Computed values

Q: What does rev-vdW-DF2 give for B2PSb in R3m (remark: without LO-TO splitting)?
A: The highest Γ-point phonon frequency is 746 cm-1.

Task: estimate the GGA-PBEsol result for LiNdTi2O6 in Pmc21 (remark: without LO-TO splitting).
Answer: highest Γ-point phonon frequency 801 cm-1

Task: estimate the PET-OMAD-S (machine-learned potential) result for MgO (remark: without LO-TO splitting).
Answer: highest Γ-point phonon frequency 399 cm-1
Experiment gives it a highest zone-centre phonon of 396 cm⁻¹ (rocksalt, single crystal, 300 K, infrared spectroscopic ellipsometry).

Q: What does r²SCAN give for In6WO12 in R-3 (remark: without LO-TO splitting)?
A: The highest Γ-point phonon frequency is 819 cm-1.

Task: estimate the GGA-PBEsol result for RhCuAl2 in P3m1 (remark: without LO-TO splitting).
Answer: highest Γ-point phonon frequency 372 cm-1

Q: What does HSE give for zircon-type ScPO4 (remark: without LO-TO splitting)?
A: The highest Γ-point phonon frequency is 1098 cm-1.

Task: estimate the r²SCAN result for scheelite-type ZrSiO4 (remark: without LO-TO splitting).
Answer: highest Γ-point phonon frequency 890 cm-1
In the lab, it shows a highest zone-centre phonon of 887 cm⁻¹ (298 K, Raman).

Task: estimate the MACE-MPA-0 (machine-learned potential) result for TaMoW2 in P4/mmm (remark: without LO-TO splitting).
Answer: highest Γ-point phonon frequency 213 cm-1

Q: What does r²SCAN+rVV10 give for K3Ti2O4F3 in Fmm2 (remark: without LO-TO splitting)?
A: The highest Γ-point phonon frequency is 586 cm-1.

Task: estimate the GGA-PBEsol result for ordered Mg0.5Zn0.5O in P-6m2 (uniaxial strain ∥ [1-100]: +2%) (remark: without LO-TO splitting).
Answer: highest Γ-point phonon frequency 500 cm-1

Task: estimate the PET-OMAD-S (machine-learned potential) result for fluorite-type LaH2 (remark: without LO-TO splitting).
Answer: highest Γ-point phonon frequency 785 cm-1

Q: What does r²SCAN+rVV10 give for LiAu2I3 in Fmmm (remark: without LO-TO splitting)?
A: The highest Γ-point phonon frequency is 207 cm-1.

Task: estimate the PET-OMAD-S (machine-learned potential) result for RuPtAgGa in F-43m (with the lattice vectors of RuPtAgAl) (remark: without LO-TO splitting).
Answer: highest Γ-point phonon frequency 220 cm-1

Task: estimate the r²SCAN result for Li2TlLuO4 in Pmc2_1 (remark: without LO-TO splitting).
Answer: highest Γ-point phonon frequency 649 cm-1

Q: What does r²SCAN give for NaSnS2 in I-42m (remark: without LO-TO splitting)?
A: The highest Γ-point phonon frequency is 345 cm-1.

Q: What does r²SCAN+rVV10 give for Pb2BiBrCl6 in Immm (remark: without LO-TO splitting)?
A: The highest Γ-point phonon frequency is 249 cm-1.